Task: estimate the SevenNet-0 (machine-learned potential) result for NaAgTe in P63/mmc.
Answer: lowest zone-centre optic mode frequency (negative when imaginary) 25.97 1/cm

Task: estimate the DFT (r2SCAN) result for stannite copper iron tin sulphide.
Answer: absolute value of the spin moment μS at the Fe site (SOC included) 3.22 μ_B

Task: estimate the HSE06+SOC result for HfPdSi in Pnma.
Answer: σ/τ (undoped, 300 K) 23 ×10¹⁸ per Ω m s, σ/τ (undoped, 600 K) 27 ×10¹⁸ per Ω m s and σ/τ (undoped, 900 K) 33 ×10¹⁸ per Ω m s

Q: What does r2SCAN+rVV10 give for the RbTaSBr4(100) surface in C2?
A: The surface electron affinity (semilocal DFT) is 4.79 eV and the VBM depth below vacuum (semi-local functional) is 6.97 eV.

Task: estimate the DFT (r2SCAN) result for MgPd6Ag3 in P2_1/m.
Answer: Bader partial charge averaged over Mg sites 1.60 e, Bader partial charge averaged over Pd sites -0.33 e and Bader partial charge averaged over Ag sites 0.13 e

Q: What does r2SCAN+rVV10 with HSE06 band edges give for P63/mmc BaAgSb(0001) on F-43m GaAs(111)B?
A: The valence-band edge of BaAgSb above that of GaAs is 0.0467 eV and the conduction-band edge of BaAgSb above that of GaAs is -0.904 eV.

Q: What does DFT (r2SCAN) give for the W2TiVO8(100) surface in Imm2 (10.1 Å film)?
A: The net spin moment is 0.07 Bohr magnetons per atom.

Q: What does DFT (r2SCAN) give for PdCu2Al in P4/mmm?
A: The density of states within about 0.2 eV of the Fermi energy is 0.388 states/eV per atom, the Fermi-surface average of vF is 6.930 10⁵ m/s, the GH is 55.24 GPa, the Hill Young's modulus EH is 148.7 GPa, the elastic constant C11 is 201.0 GPa and the elastic constant C12 is 163.9 GPa.

Q: What does DFT (r2SCAN) give for YZn3Al in I4mm?
A: The interband contribution to ε2 at 3 eV is 16 and the interband contribution to ε2 at 5 eV is 6.8.

Task: estimate the DFT (r2SCAN) result for TaRhIr2 in P4/mmm.
Answer: bulk modulus B0 330 GPa

Q: What does an optimally tuned hybrid with spin-orbit coupling give for 2H-tungsten(IV) selenide?
A: The theoretical bandgap energy is 1.30 eV.
Measurements on it find a band gap of 1.35 eV (295 K, optical absorption and photoresponse).

Q: What does hybrid DFT (HSE06) give for Fr3MnH6 in Fm-3m?
A: The theoretical energy gap for one spin direction is 4.24 eV.

Task: estimate the r2SCAN+rVV10 result for a film of Ti2AlC(0001) on calcium fluoride (111) (remark: this method failed a lab check: work of separation).
Answer: work per unit area to separate the interface into two free surfaces 0.994 J m⁻²

Q: What does hybrid DFT (HSE06) give for MgSn2O3 in Pnma?
A: The Young's modulus calculated with HSE06 is 73 GPa, the shear modulus is 30 GPa, the bulk modulus B is 44 GPa and the Debye temperature is 308.3 K.

Q: What does DFT (r2SCAN) give for Zr10RhSb5 in I422?
A: The orbital-resolved DOS at EF for Zr 4d (eV⁻¹ per Zr atom) is 0.83, the orbital-resolved DOS at EF for Rh 4d (eV⁻¹ per Rh atom) is 0.71, the orbital-resolved DOS at EF for Sb 5s (eV⁻¹ per Sb atom) is 0.010 and the orbital-resolved DOS at EF for Sb 5p (eV⁻¹ per Sb atom) is 0.082.

Q: What does DFT (r2SCAN) give for TiMnAu6 in C2/m?
A: The m(Ti) is 0.14 μ_B and the m(Mn) is 4.35 μ_B.

Q: What does r2SCAN+rVV10 give for Cs3Mg2Cl7 in I4/mmm?
A: The basal-plane hole effective mass is 3.7 mₑ and the hole mass parallel to the c-axis is 46 mₑ.

Task: estimate the DFT (r2SCAN) result for MoPt2-type WPt2.
Answer: interband contribution to ε2 at 3 eV 31 and interband contribution to ε2 at 5 eV 11

Q: What does DFT (r2SCAN) give for RbTh2(PO4)3 in C2/c?
A: The average volume per atom is 13.6 A^3/atom.

Q: What does DFT (r2SCAN) give for Ho2In in P6_3/mmc?
A: The colour parameter L* is 75, the CIELAB a* (+ red, − green) is 2, the CIE b* is 5 and the chroma C* is 5.

Task: estimate the DFT (r2SCAN) result for YbNb(PO4)2 in C2/m.
Answer: m(Yb) -0.39 μ_B and m(Nb) 0.67 μ_B

Q: What does r2SCAN+rVV10 give for MnPdTe2 in R3m?
A: The real dielectric function ε1(633 nm) is 0.31 and the absorptive part ε2 of the complex permittivity for 633 nm light is 8.2.

Task: estimate the r2SCAN+rVV10 result for HgCN2 in P21/c.
Answer: E_form 0.42 eV per atom
When HgCN2 (phase not stated) is measured, the formation enthalpy is 276 kJ/mol (298 K).

Task: estimate the DFT (r2SCAN) result for Mg3CuAu6 in P2_1/m.
Answer: average volume of magnesium atoms by Bader partitioning 5.6 Å^3, average volume of copper atoms by Bader partitioning 12.3 Å^3 and average volume of gold atoms by Bader partitioning 23.2 Å^3

Task: estimate the r2SCAN+rVV10 result for C12H16N4O6S in P2_1.
Answer: per-atom electron population of the occupied N(2p) states 3.3, centre of gravity of the occupied N 2p states with respect to the top of the valence band -4.79 eV, per-atom electron population of the occupied S(3p) states 3.9 and centre of gravity of the occupied S 3p states with respect to the top of the valence band -3.07 eV

Task: estimate the DFT (PBEsol) result for Hf2TiCN in R3m (remark: doubtful: the cell is unstable against strain in DFT).
Answer: elastic constant C11 402.3 GPa, elastic constant C12 88.49 GPa, elastic constant C13 84.17 GPa, elastic constant C33 371.4 GPa and elastic constant C44 -46.72 GPa

Task: estimate the hybrid DFT (HSE06) result for chalcopyrite ZnSiAs2 in I-42d (temperature: 300).
Answer: c-axis κl at T = 300 K obtained by solving the BTE at the HSE06 level 20.70 W/(m·K)
When it is measured, the thermal conductivity is 14 W/(m K) (300 K).

Task: estimate the DFT (r2SCAN) result for magnesium tin nitride in Pna2_1.
Answer: theoretical bandgap energy 1.58 eV
Measurements on MgSnN2 (alloy, Fm-3m) find a band gap of 2.3 eV.

Q: What does DFT (r2SCAN) give for Fe4Co8Al3Si in R-3m?
A: The per-atom electron population of the occupied Fe(3d) states is 6.6, the centroid of the occupied Fe 3d PDOS (EF = 0) is -3.36 eV, the per-atom electron population of the occupied Co(3d) states is 7.9, the centroid of the occupied Co 3d PDOS (EF = 0) is -2.27 eV, the per-atom electron population of the occupied Al(3p) states is 2.7 and the centroid of the occupied Al 3p PDOS (EF = 0) is -3.94 eV.

Q: What does DFT (r2SCAN) give for the Ni2MnAl(110) surface in Fm-3m (outermost layer Ni2MnAl, subsurface Ni2MnAl)?
A: The m_loc of the uppermost Ni sites is 0.48 μ_B and the m_loc of the uppermost Mn sites is 3.95 μ_B.

Task: estimate the DFT (r2SCAN) result for the Nb2CAs MAX phase(0001) surface (outermost layer half a plane of As, subsurface Nb).
Answer: surface energy 1.79 J m⁻²

Task: estimate the r2SCAN+rVV10 result for Zr0.5La0.3Hf0.2O1.85 glass (remark: a learned potential made the glass; this method failed its lab check; its conductivities tend to be low).
Answer: harmonic (Allen-Feldman) thermal conductivity at 100 K 0.429 W/(m·K), harmonic (Allen-Feldman) thermal conductivity at 150 K 0.595 W/(m·K), harmonic (Allen-Feldman) thermal conductivity at 200 K 0.712 W/(m·K), harmonic (Allen-Feldman) thermal conductivity at 250 K 0.792 W/(m·K), harmonic (Allen-Feldman) thermal conductivity at 400 K 0.915 W/(m·K) and harmonic (Allen-Feldman) thermal conductivity at 500 K 0.951 W/(m·K)